Values from experiment

| formula | unit-cell volume [Å³], experimental |
|---|---|
| ZnGeP2 (I-42d, Z = 4, single crystal) | 320 |
| BaY2Si2O7F2 (P-1, Z = 2, 293 K, diffraction) | 374 |
| Ga6La (Ga6Pu type, P4/nbm, Z = 2) | 286 |
| Cu2HgGeS4 (I-42m, Z = 2, diffraction) | 317 |
| K3NiO2 (P41212, 24 atoms per cell, 303 K, powder X-ray diffraction) | 512 |
| OsO2 (P42/mnm, 6 atoms per cell, powder XRD) | 64 |
| Ti4P3 (cubic, I-43d, 28 atoms per cell) | 410 |
| Cu3B7BrO13 (F-43c, Z = 8, diffraction) | 1710 |
| Co2TiO4 (cubic spinel, Fd-3m, 56 atoms per cell, ceramic, as sintered, X-ray diffraction) | 606 |
| NaZr2MnF11 (C2/m, Z = 2, 293 K, diffraction) | 431 |
| YbS (Fm-3m, 8 atoms per cell) | 185 |
| LaB4Ru4 (P42/n, 18 atoms per cell, diffraction) | 228 |
| GaPO4 (P3121, 18 atoms per cell, single crystal) | 230 |
| K2Sn2O3 (rhombohedral, R-3m, hexagonal axes, 21 atoms per cell, X-ray diffraction) | 447 |
| Ca(BH4)2 (β, P42/m, 22 atoms per cell) | 211 |
| CoSO4 (Pnma, Z = 4, diffraction) | 275 |
| ZnSe (cubic, F-43m, 8 atoms per cell) | 182 |
| V2C (Mo2C type, P-3m1, 3 atoms per cell) | 33 |
| MnCO3 (calcite structure, R-3c, hexagonal axes, Z = 6, powder, 300 K, energy-dispersive XRD) | 310 |
| AlCuNd (Fe2P type, P-62m, 9 atoms per cell) | 184 |
| HgF2 (Fm-3m, 12 atoms per cell, diffraction) | 170 |
| CaB6 (CaB6 type, Pm-3m, 7 atoms per cell, 300 K, X-ray diffraction) | 72 |
| ThZr2F12 (C2/m, 60 atoms per cell, 293 K, diffraction) | 815 |
| RbI (rock salt, Fm-3m, 8 atoms per cell, X-ray diffraction) | 391 |